Task: estimate the MACE-MPA-0 (machine-learned potential) result for TaRu2Al in P4/mmm.
Answer: lowest optical phonon at the zone centre (negative if imaginary) 136.3 cm⁻¹

Task: estimate the DFT-PBEsol result for BAlN₂ in R-3m.
Answer: lowest optical phonon at the zone centre (negative if imaginary) -465.3 cm⁻¹

Task: estimate the DFT-PBEsol result for L12 ScPt₃.
Answer: lowest optical phonon at the zone centre (negative if imaginary) 126.0 cm⁻¹, electron-phonon coupling constant λ 0.292 and electrons' mean free path at 300 K 9.187 nm

Q: What does DFT (LDA) give for B1 zirconium(IV) carbide ((001) biaxial strain, ε = -1.5%)?
A: The lowest optical phonon at the zone centre (negative if imaginary) is 423.9 cm⁻¹.

Task: estimate the DFT-PBEsol result for delafossite ScCuO₂ in R-3m.
Answer: lowest optical phonon at the zone centre (negative if imaginary) 133.8 cm⁻¹, mean lattice thermal conductivity at 300 K 14.16 W/(m K), lattice thermal conductivity across the c axis at 300 K 13.69 W/(m K), lattice thermal conductivity along the c axis at 300 K 15.10 W/(m K) and mean lattice thermal conductivity at 300 K with a single isotope of each element 14.32 W/(m K)

Q: What does DFT-PBEsol give for TiMoN in R3m (on the lattice of TiMoC)?
A: The lowest optical phonon at the zone centre (negative if imaginary) is 195.0 cm⁻¹, the resistivity from phonons at 300 K (in the basal plane) is 30.14 μΩ cm, the resistivity from phonons at 300 K (along c) is 33.43 μΩ cm, the electron-phonon coupling constant λ is 0.457 and the electrons' mean free path at 300 K is 4.033 nm.

Q: What does DFT-PBEsol give for BeZnS₂ in P3m1 (+2% uniaxial strain parallel to [0001])?
A: The lowest optical phonon at the zone centre (negative if imaginary) is 109.7 cm⁻¹, the mean lattice thermal conductivity at 300 K is 29.79 W/(m K), the lattice thermal conductivity across the c axis at 300 K is 31.94 W/(m K), the lattice thermal conductivity along the c axis at 300 K is 25.48 W/(m K) and the mean lattice thermal conductivity at 300 K with a single isotope of each element is 32.02 W/(m K).

Q: What does DFT (LDA) give for InB₃P₄ in I-42m?
A: The lowest optical phonon at the zone centre (negative if imaginary) is 148.5 cm⁻¹.

Task: estimate the PET-OMat-S+D3(BJ) (machine-learned potential) result for CdBeSeTe in Pmm2.
Answer: lowest optical phonon at the zone centre (negative if imaginary) 61.69 cm⁻¹

Task: estimate the PET-OMAD-S (machine-learned potential) result for TiTaVC₂ in R3m.
Answer: lowest optical phonon at the zone centre (negative if imaginary) 135.2 cm⁻¹

Q: What does PET-OMat-S (machine-learned potential) give for PtCu3 in Pm-3m (+2.4% uniaxial strain along [001], other dimensions held)?
A: The lowest optical phonon at the zone centre (negative if imaginary) is 124.9 cm⁻¹.

Q: What does DFT (LDA) give for Ge₃Si₅ in Cm (+1.5% uniaxial strain parallel to [100])?
A: The lowest optical phonon at the zone centre (negative if imaginary) is 76.67 cm⁻¹.

Task: estimate the DFT-PBEsol result for InAl₂As₃ in Imm2.
Answer: lowest optical phonon at the zone centre (negative if imaginary) 64.94 cm⁻¹, mean lattice thermal conductivity at 300 K 20.26 W/(m K) and mean lattice thermal conductivity at 300 K with a single isotope of each element 20.30 W/(m K)

Q: What does DFT-PBEsol give for Ga₃AlP₄ in I-42m?
A: The lowest optical phonon at the zone centre (negative if imaginary) is 104.2 cm⁻¹, the mean lattice thermal conductivity at 300 K is 53.93 W/(m K), the lattice thermal conductivity across the c axis at 300 K is 54.65 W/(m K), the lattice thermal conductivity along the c axis at 300 K is 52.49 W/(m K) and the mean lattice thermal conductivity at 300 K with a single isotope of each element is 55.52 W/(m K).

Task: estimate the DFT-PBEsol result for NbWSi₄ in P4/mmm.
Answer: lowest optical phonon at the zone centre (negative if imaginary) 165.3 cm⁻¹, resistivity from phonons at 300 K (in the basal plane) 12.15 μΩ cm, resistivity from phonons at 300 K (along c) 39.30 μΩ cm, electron-phonon coupling constant λ 0.190 and electrons' mean free path at 300 K 14.18 nm

Q: What does DFT-r2SCAN give for hexagonal close-packed titanium ((0001) biaxial strain, ε = -0.8%)?
A: The lowest optical phonon at the zone centre (negative if imaginary) is 144.2 cm⁻¹, the resistivity from phonons at 300 K (in the basal plane) is 44.58 μΩ cm, the resistivity from phonons at 300 K (along c) is 42.22 μΩ cm, the electron-phonon coupling constant λ is 0.521 and the electrons' mean free path at 300 K is 3.091 nm.
Experiment gives unstrained Ti (P63/mmc) a resistivity of 48 μΩ cm (single crystal, along c, 273 K) and an electron–phonon coupling constant of 0.38 (empirical, from tunnelling, Tc and specific heat). Experiment gives unstrained Ti (α, hexagonal close-packed, P63/mmc) a resistivity of 45.35 μΩ cm (single crystal, in the basal plane, 298 K).